First-principles data

Crystal  Symmetry  System  Functional  Remark  Result  experimental value
HgGaBSe₄  I-4  -  r²SCAN  -  volume 24 Å³ per atom  -
PuCl₂  P4₂/mnm  -  r2SCAN+rVV10  -  largest atomic moment 5.26 μB; magnetisation 0.77 T; lead of parallel spins over the best other order 25 meV per magnetic atom  -
CsSnBi  Pnma  -  PBE  -  formation energy -0.3 eV per atom  -
CrSbO₄ (chromium antimonate)  P-42₁m  -  r2SCAN+U  -  magnetic moment 0.0 μB per atom  -
ordered Ga₀.₅In₀.₅N  P3m1  -  PBEsol  -  shear modulus (Hill average) 71.31 GPa; Young's modulus (Hill average) 185.6 GPa; elastic constant C11 251.2 GPa; elastic constant C12 108.3 GPa; elastic constant C13 93.98 GPa  -
Sr₂La₂Sb₃  I-4  -  PBEsol  -  mean linear thermal expansion at 300 K in the full quasi-harmonic approximation by PBEsol 15.0 10⁻⁶/K; share of the other modes' expansion at 300 K that stiffening modes cancel, by PBEsol 0.0 %  -
BiCl3  R-3c  -  HSE06  -  theoretical least direct gap 3.07 eV  -
KCrTi₂O₆  C2/m  -  r2SCAN+U  -  density 3.76 g/cm³; energy above competing phases 37 meV/atom  -
wolframite-type magnesium molybdate  -  -  HSE06  -  formation energy -2.3 eV per atom  MgMoO4 (C2/m): formation enthalpy -1400 kJ/mol (298 K, Kubaschewski's thermochemical tables)
LaCoO3  P-1  -  HSE06  -  density 7.21 g/cm³  LaCoO3 (R-3c): density 7280 kg/m³ (298 K, theoretical density from lattice constants)
2H-SnS2  P-3m1  -1.5% uniaxial strain along [1-100]  PBE+D3(BJ)  doubtful  lattice constant c 5.825 Å; mean transverse strain 0.576 %  unstrained SnS2 (trigonal, P-3m1): a = 3.64, c = 5.87 Å
MgPdAg2  P4/mmm  -  PBEsol  -  density 8.97 g/cm³; states at Fermi level 0.22 per eV per atom  -
PbGaI₅  P4/n  -  r2SCAN+rVV10  -  density 5.16 g/cm³; energy above competing phases 31 meV/atom; cohesive energy 2.51 eV/atom  -
ordered Li₂Ge₀.₅Si₀.₅  R3m  -  r²SCAN  -  theoretical band gap 0.0 eV  -
LiCuS  Cmme  -  r2SCAN+D4  -  magnetic moment 0.0 μB per atom  -
KAu3Si  R-3m  -  r²SCAN  -  formation energy -0.3 eV per atom  -